We ran r²SCAN with HSE06 band edges on the point defect Cl_O in insoluble anhydrite (CaSO₄) (site 8g at 0.17 0.51 0.25) and found that its ε(0/-) − Ev is 3.93 eV and its Ec − ε(0/-) is 4.17 eV. When cubic Pt₃Co in Pm3̄m (spins parallel) is calculated with GGA-PBEsol, the average volume per atom is 14.0 Å³ per atom. Experimentally, Pt3Co (Pm-3m) has a volume of 14.06 Å³/atom (diffraction). We ran r²SCAN on orthorhombic ordered In₀.₅Al₀.₅N(010) surface in Pna2₁ (top layer N, then InAl) and found that its height of occupied surface states above the valence-band maximum (VBM) is 0.23 eV and its tensile surface stress τ averaged over in-plane directions is -0.6 N/m. We ran HSE on interstitial Cd in HgCd3Cl8 in R-3m (remark: further charges may be stable) and found that its ε(2+/+) − Ev is 2.89 eV, its Ec − ε(2+/+) is 0.89 eV, its ε(+/0) − Ev is 3.29 eV and its Ec − ε(+/0) is 0.49 eV. We ran HSE on the point defect Hᵢ in monoclinic ordered AgInSe₁.₅S₀.₅ in C2 and found that its ε(+/0) − Ev is 1.15 eV and its Ec − ε(+/0) is 0.01 eV. We ran r²SCAN+rVV10 on antifluorite Na₂Te(110) covered by cubic ZnTe(110) and found that its work of separation W_sep is 0.33 J/m^2, its shortest film–substrate distance is 2.71 angstrom and its interface dipole (ID) is 1.14 eV. When monoclinic UNaBr₆ in C2 is calculated with r²SCAN+U, the effective mass of electrons is 17.00 m₀. When the (11-1) surface of Be2Ge2As3P in C2 (ending in BeAs over GeAs, from the bulk band edges) is calculated with r²SCAN, the surface electron affinity (EA) is 4.25 eV.